Simulation summary

rVV10 gives ordered Ta0.75Nb0.25S2 (space group R-3m) (remark: without LO-TO splitting) a top optical phonon of 360 cm-1.
r2SCAN meta-GGA predicts that RbKO (space group F-43m) (remark: without LO-TO splitting) has a top optical phonon of 196 cm-1.
rVV10 gives SnCdSeTe (space group P63mc) (remark: without LO-TO splitting) a top optical phonon of 180 cm-1.
GGA-PBEsol predicts that ordered ZnSe0.25Te0.75 (space group P3m1) (remark: without LO-TO splitting) has a top optical phonon of 220 cm-1.
r2SCAN meta-GGA gives Ba3Ir(CN)3 (space group P63/m) (remark: without LO-TO splitting) a top optical phonon of 1780 cm-1.
r2SCAN meta-GGA predicts that SrSiP2 (space group I-42d) (remark: without LO-TO splitting) has a top optical phonon of 489 cm-1.
rVV10 predicts that Ge2S3 (space group R-3) (remark: without LO-TO splitting) has a top optical phonon of 274 cm-1.
r2SCAN meta-GGA predicts that ZnSiAs2 (space group R3m) (-1% biaxial strain in the (11-20) plane) (remark: without LO-TO splitting) has a top optical phonon of 446 cm-1.
GGA-PBEsol predicts that BaMgAsBr (space group P4/nmm) (remark: without LO-TO splitting) has a top optical phonon of 267 cm-1.
optPBE-vdW predicts that PdGeS4 (space group P2/m) (at 8 GPa) (remark: without LO-TO splitting) has a top optical phonon of 353 cm-1.
In the lab, unstrained GaP (F-43m) shows a highest zone-centre phonon of 364.2 cm⁻¹ (far-infrared ellipsometry). GGA-PBEsol gives wurtzite GaP (space group P63mc) (+1.5% biaxial strain in the (11-20) plane, other dimensions held) (remark: without LO-TO splitting) a top optical phonon of 350 cm-1.
r2SCAN meta-GGA predicts that Zn3Sn2SiP6 (space group C2) (on the lattice of Zn3SiGe2P6) (remark: without LO-TO splitting) has a top optical phonon of 531 cm-1.
PET-MAD-S 1.6 (machine-learned potential) gives LiZr3 (space group Cmcm) (remark: without LO-TO splitting) a top optical phonon of 338 cm-1.
r2SCAN meta-GGA gives distrontium rhodate (Sr2RhO4) (space group I41/acd) (remark: without LO-TO splitting) a top optical phonon of 660 cm-1.
r2SCAN meta-GGA gives strontium mononitride (SrN) (space group C2/m) (remark: without LO-TO splitting) a top optical phonon of 1484 cm-1.
r2SCAN meta-GGA gives α-lithium gallate (remark: without LO-TO splitting) a top optical phonon of 593 cm-1.